First-principles data

| Compound | Symmetry | Theory | Result | expt. |
|---|---|---|---|---|
| YBiCl6 | #11 | HSE06 hybrid DFT | calculated band gap 4.2 eV | - |
| AgInTe2 | I-42d | r2SCAN meta-GGA | volume 34 Å³ per atom | volume = 33.02 Å³/atom (diffraction) |
| (As4O6)(P4O9) | R3 | r2SCAN+D4 | volume 15 Å³ per atom | - |
| Mg2Ir3Ge | P63/mmc | PBEsol, quasi-harmonic to first order | mean linear thermal expansion at 300 K by PBEsol 10.2 10⁻⁶/K; mean linear thermal expansion from 300 to 1000 K by PBEsol 10.7 10⁻⁶/K; mean Grüneisen parameter at 300 K by PBEsol 2.21; thermal pressure coefficient at 300 K by PBEsol 5.57 MPa/K | - |